DFT results

monoclinic Al₅BNP₃As₂ [#6], under biaxial strain of +1% in the (100) plane
functional: DFT (r2SCAN)
calculated Eg: 0.38 eV

tetragonal Zn₂GeSiN₄ [#121]
functional: DFT (r2SCAN)
αe: 0.548
polaronic binding energy of a conduction electron: 51 meV
electron polaron mass: 0.29 m_e
Fröhlich polaron coupling constant for holes: 1.41
hole polaron binding energy: 131 meV
hole polaron effective mass: 2.1 m_e

tetragonal gadolinium molybdenum oxide (Gd₂Mo₂O₇) [#88]
functional: hybrid DFT (HSE06)
magnitude of the largest Gd magnetic moment within atomic spheres: 6.86 Bohr magnetons
magnitude of the largest Mo magnetic moment within atomic spheres: 1.13 Bohr magnetons
observed: Gd2Mo2O7 (Fd-3m): ordered moment 0.8 μB (for Mo, 1.7 K, neutron powder diffraction); Gd2Mo2O7 (pyrochlore, Fd-3m): ordered moment 5.7 μB (for Gd, saturation value, neutron diffraction)

MgRh2CuB [P4/mmm]
functional: DFT (r2SCAN)
occupation n_4d per Rh atom: 8.5
occupied Rh 4d band center relative to the Fermi level: -2.43 eV
occupation n_3d per Cu atom: 9.7
occupied Cu 3d band center relative to the Fermi level: -3.39 eV
occupation n_2p per B atom: 2.6
occupied B 2p band center relative to the Fermi level: -4.61 eV

Sn3Te4 [R-3m]
functional: r2SCAN+rVV10
remark: without LO-TO splitting
highest Γ-point phonon frequency: 167 1/cm

Ba3Hf2VO9 [C2/m]
functional: r2SCAN+U
remark: without LO-TO splitting
highest Γ-point phonon frequency: 797 1/cm

tetragonal AgAlS₂(101)/tetragonal AgGaS₂(101) heterostructure
functional: r2SCAN+rVV10 with HSE06 band edges
remark: not checked against measurements
barrier height for holes going from the film to the substrate: -0.31 eV
barrier height for electrons going from the substrate to the film: 0.61 eV

monoclinic intermetallic Zn₂Ga₅ [#15]
functional: DFT (r2SCAN)
worst-axis ρ0λ: 10.9 ×10⁻¹⁶ Ω m²

tetragonal lanthanum platinum tin germanide (La₂Pt₄SnGe₃) [#115]
functional: DFT (r2SCAN)
L* (CIELAB colour): 74
CIE 1976 a* coordinate: -1
CIE b*: 7
chroma (C*ab): 7

Ca4Ag3Au2 [P-3m1]
functional: DFT (r2SCAN)
occupation n_4d per Ag atom: 9.9
occupied Ag 4d band center relative to the Fermi level: -4.92 eV
occupation n_5d per Au atom: 9.8
occupied Au 5d band center relative to the Fermi level: -4.85 eV

monoclinic PoTe₃Cl₄ [#8]
functional: r2SCAN+D3(BJ)-ATM
E_f: -0.50 eV/atom

rhombohedral Au₂SiSb [#166]
functional: DFT (r2SCAN)
total DOS at the Fermi energy calculated with SOC: 0.38 per eV per atom

monoclinic yttrium manganese iron oxide (Y₂MnFeO₆) [#14]
functional: r2SCAN+U
total magnetic moment per atom: 0.00 Bohr magnetons per atom

monoclinic nickel vanadium oxide (Ni₂V₂O₇) [#14], (010) face, top layer O (out of Ni₂O₅), then V, O, Ni₂O₄ (out of Ni₂O₅) and O, from the bulk band edges
functional: hybrid DFT (HSE06)
E_vac − E_VBM: 8.85 eV

orthorhombic intermetallic CaCuSn₂ [#63]
functional: DFT (r2SCAN)
plasma frequency: 4.85 eV
rms Fermi velocity ⟨v_F²⟩^(1/2): 9.04 ×10⁵ m/s
ρλ: 19.7 ×10⁻¹⁶ Ω m²
minimum unscreened plasma frequency: 2.40 eV
ħω_p (max): 5.80 eV
ρ × λ (best axis): 13.9 ×10⁻¹⁶ Ω m²

triclinic UBr₄Cl [#2]
functional: r2SCAN+rVV10
energy above the ground-state hull: 2 meV/atom
cohesive energy Ec: 3.72 eV/atom
theoretical density: 4.87 g/cm3
formation energy per atom including spin-orbit coupling: -1.534 eV/atom

rhombohedral intermetallic YSc₂Fe₉ [#166]
functional: DFT (r2SCAN)
E_f: -0.08 eV/atom

ZrTiAg [I4mm], -2% uniaxial strain along [100]
functional: EAM (force field)
lowest zone-center optical phonon frequency (negative if imaginary): 103.5 1/cm

rhombohedral magnesium aluminum titanium sulfide (Mg₂Al₃TiS₈) [#166]
functional: hybrid DFT (HSE06)
calculated Eg: 2.11 eV

monoclinic gadolinium rhodium carbide (Gd₈Rh₅C₁₂) [#12]
functional: DFT (r2SCAN)
K0: 113 GPa

monoclinic cadmium mercury zinc telluride (Cd₃HgZn₂Te₆) [#8], under biaxial strain of +3% in the (100) plane
functional: DFT (r2SCAN)
lowest zone-center optical phonon frequency (negative if imaginary): 26.68 1/cm

hexagonal hafnium gallium carbide (Hf₂GaC) [#194]
functional: DFT (r2SCAN)
bulk resistivity at room temperature: 19.3 μΩ-cm

monoclinic cesium lead yttrium oxide (CsPbYO₃) [#11]
functional: r2SCAN+rVV10
energy above the ground-state hull: 50 meV/atom
cohesive energy Ec: 5.21 eV/atom
theoretical density: 6.71 g/cm3
formation energy per atom including spin-orbit coupling: -2.385 eV/atom

orthorhombic barium titanium vanadium oxide (BaTiV₂O₆) [#36]
functional: r2SCAN+U
shear modulus of elasticity: 43 GPa
E-modulus: 113 GPa

FrBi(SO4)2 [R-3]
functional: r2SCAN shifted to the HSE06 gap
n⊥c (λ = 589 nm): 1.72
nc(589 nm): 1.73

tetragonal intermetallic Ti₃MoCo₂ [#123]
functional: hybrid DFT (HSE06)
calculated Eg: 0.00 eV

HfNb2MoC4 [C2/m], -0.75% uniaxial strain along [001]
functional: LAK
electronic DOS in a window of about ±0.2 eV centered on the Fermi energy: 0.408 states/eV per atom

amorphous Nb67Ti20Pb13 oxide
functional: r2SCAN+rVV10
remark: a learned potential made the glass; this method failed its lab check; its conductivities tend to be low
AF thermal conductivity at 300 K: 0.721 W/mK
thermal diffusivity coefficient at 300 K: 0.341 mm²/s

Mg6SnO8 [Fm-3m], F on O's site, site 24e at 0.24 0 0, in the growth that favours it most
functional: r2SCAN with HSE06 band edges
remark: further charges may be stable; The perfect crystal gains by a distortion that a defect or a carrier set off in another calculation, so it is probably unstable at 0 K, and these numbers are for the undistorted form
defect formation energy at mid-gap: 0.56 eV

monoclinic C₅H₁₂GaN [#14]
functional: r2SCAN+rVV10
EFG tensor eigenvalue Vzz for N: -5.81 ×10²¹ V/m²
EFG asymmetry parameter η at the N site: 0.81
modulus of the nitrogen nuclear quadrupole coupling e²Qq/h: 2.87 MHz
highest ν_NQR(N): 2.73 MHz
EFG tensor eigenvalue Vzz for Ga: -14.1 ×10²¹ V/m²
EFG asymmetry parameter η at the Ga site: 0.69

tetragonal ZrSiO₄ [#141], Nb_{Zr}
functional: r2SCAN with HSE06 band edges
spectral width of the emission at T = 300 K (h⁺ capture, initial q = 0): 0.65 eV

gamma-WAg₂O₄
functional: DFT (LDA)
E_f: -1.37 eV/atom
observed: WAg2O4 (phase not stated): formation enthalpy -221.2 kcal/mol (298 K)